* Ba₈Ag₅Au [I4̄]: r²SCAN calculated E_gap 0.00 eV
* orthorhombic CrB(111) on orthorhombic Sc₂Se₃(001): r2SCAN+rVV10 with HSE06 band edges (remark: this method failed a lab check: a barrier's change between two metals on one substrate) electron injection barrier 0.38 eV, hole injection barrier 0.87 eV
* zinc blende cadmium(II) telluride, nearest-neighbor Cl_Te–P_Te pair: HSE association energy for (Cl_Te-P_Te) (q = 0) from Cl_Te (q = +1) + P_Te (q = -1) (isolated defects minus complex) 0.39 eV
* ScSb [P63/mmc]: HSE density of states within about 0.2 eV of the Fermi energy 0.134 states/eV per atom
* TlCrMo2O8 [Pnma]: HSE maximum absolute local magnetic moment on Cr (atomic-sphere integration) 2.40 μB
* Be₂Zn₃SSe₄ [R3m], under 2 GPa pressure: HSE calculated E_gap 3.11 eV
* β-molybdenum digermanide, +1.6% uniaxial deformation along [001]: SevenNet-0 (machine-learned potential) volume 15.5 Å³ per atom [experimental value: unstrained MoGe2 (Pnma): volume 15.65 Å³/atom (diffraction)]
* Y4HfIn5 [P4/mmm]: r²SCAN electric field gradient (EFG) Vzz at hafnium nuclei 0.79 ×10²¹ V/m², hafnium electric field gradient (EFG) asymmetry parameter 0.00, Hf quadrupolar coupling constant CQ (absolute value) 64.0 MHz, highest NQR transition frequency for Hf 13.7 MHz
* Dy3SbO3 [C2/m]: r2SCAN0 volume 18.2 Å³ per atom
* Rb₂Bi₂(SeO₃)₃F₂ [Cm], Cl_O center, 4b position, fractional coordinates 0.31, 0.22, 0.04: r2SCAN with HSE06 band edges (remark: further charges may be stable) zero-phonon line for electron capture in charge state +1 2.48 eV, reorganization energy for electron capture by the q = +1 defect 1.49 eV, mean phonon energy of the q → q − 1 electron-capture transition with q = +1 51 meV, lower-bound estimate of the Huang–Rhys parameter S for electron trapping in charge state +1 29.2, classical CC-diagram barrier to nonradiative electron trapping by a defect of charge +1 0.17 eV, PL band maximum ħω_max for radiative capture of a CBM electron in charge state +1 0.99 eV
* NaRhZrO4 [Imma], interstitial O, in the growth that favours it most: r2SCAN with HSE06 band edges formation energy for EF in the middle of the band gap 1.50 eV
* CrIrTe [Cmcm]: rVV10 ΔEf -0.17 eV atom⁻¹
* RbNa2PSe4 [P-421c]: r2SCAN+rVV10 n-type DOS effective mass 0.64 m_0, effective density of states at the conduction band edge at 300 K 1.3e+19 per cm³, energy difference between the first and second conduction bands 0.88 eV, effective mass of a hole (m*h) 2.0 m_0, hole DOS effective mass 2.0 m_0, Nv at 300 K 7e+19 per cm³
* Ba₃Gd₂P₄S₁₆ [Pbcn]: r2SCAN+D4 (remark: in its own antiferromagnetic order) magnetic moment 0.00 μB/atom
* YRhO₃ [Pnma]: r²SCAN E(VB) − E(VB−1) 0.00 eV
* CsBi(CO₃)₂ [C2/c]: r²SCAN average Bader volume per Cs atom 34.7 Å3, average Bader volume per Bi atom 18.5 Å3, average Bader volume per C atom 3.3 Å3, average Bader volume per O atom 16.1 Å3